First-principles data

Zn3N2 in P6_3/mmc, #194; HSE06; calculated band gap: 0.5 eV; vs lab value: Zn3N2 (Ia-3): optical gap = 1.25 eV (film, optical transmission)
C4H8N10O4 in P21/c; HSE06; calculated band gap: 5.1 eV
LiBaPrO3 in P2_1/m, #11; HSE06 (remark: 4f levels left out); calculated band gap: 4.1 eV
GdDyH2Br4 in P-6m2, #187; HSE06 (remark: 4f levels left out); calculated band gap: 4.6 eV
BaNb2O6 in Pbam, #55; HSE06; calculated band gap: 4.1 eV; vs lab value: BaNb2O6 (C2221): band gap = 3.84 eV (powder, diffuse reflectance)
LiNdTi2O6 in Pmc21; HSE06 (remark: 4f levels left out); calculated band gap: 4.7 eV
Li2LaBiSe3S in Pm; HSE06; calculated band gap: 2.2 eV
K5Co2O4 in P-1, #2; r²SCAN; calculated band gap: 0.8 eV